compound; space group; system; theory; remark; result; observed
Cu2MgZrSe4; I-42m; -; DFT-PBE; -; calculated energy gap 1.02 eV; -
L12 Pd3Sn; Pm-3m; on the lattice of Pd3Pb; rev-vdW-DF2; -; B0 114 GPa; -
ordered MgS0.2Te0.8; R3m, no. 160; -; PET-MAD-S 1.6 (machine-learned potential); -; "Voigt–Reuss–Hill shear modulus 13.80 GPa; Young's modulus E in the Hill approximation 36.90 GPa; isotropic Poisson ratio (VRH) 0.337; polycrystalline longitudinal sound velocity 3.992 km s⁻¹; transverse acoustic velocity vT in polycrystalline form 1.979 km s⁻¹; Debye characteristic temperature from elastic data 209.8 K"; -
TiGeTe; P4/nmm, no. 129; -; r2SCAN+rVV10; -; formation enthalpy -0.64 eV per atom; -
MoTaCN; P4/mmm, no. 123; -; MACE-MPA-0 (machine-learned potential); -; lowest optical phonon frequency at Γ (imaginary shown as negative) -121.4 cm⁻¹; -
KBS2; C2/c; -; r2SCAN+rVV10; -; atomic volume 21.5 Å^3/atom; KBS2 (R-3c): volume 24.41 Å³/atom (diffraction)
CeIrAl; Pnma, no. 62; -; DFT-r2SCAN; -; formation enthalpy -0.93 eV per atom; -
RuC3O3I2; C2/m, no. 12; -; r2SCAN+rVV10; -; formation enthalpy -0.67 eV per atom; -
PdAgSnSb; P3m1; -; DFT-r2SCAN; without LO-TO splitting; highest Γ-point phonon frequency 180 cm⁻¹; -
NaLiPb2; R-3m; -; r2SCAN with spin-orbit coupling; -; E_inv (r2SCAN, negative for inverted bands) -2.42 eV; -
InOBr; Pmmn, no. 59; -; DFT-HSE06; -; calculated energy gap 3.32 eV; -
NaY(O2)2; Fddd, no. 70; -; HSE06, of the electrons alone, at long wavelengths; -; "Δn 0.186; index of refraction (n) 1.698"; -
Al4PSb3; R3m; -; DFT-r2SCAN; -; calculated Eg (direct) 0.665 eV; -
BaAlSiH; P3m1, no. 156; -; DD-RSH-CAM with spin-orbit coupling; -; calculated energy gap 1.14 eV; -
O4N3H9S2; P1, no. 1; -; r2SCAN+D4; -; atomic volume 9.1 Å^3/atom; -
Ge recoil in AlP under −1% strain; -; -; VASP (LDA); -; "displacement threshold energy 10.8 eV; energy stored in the Frenkel pair 6.59 eV; activation energy for return 0.860 eV; volume change due to lattice relaxation around the pair -0.781 Å^3"; -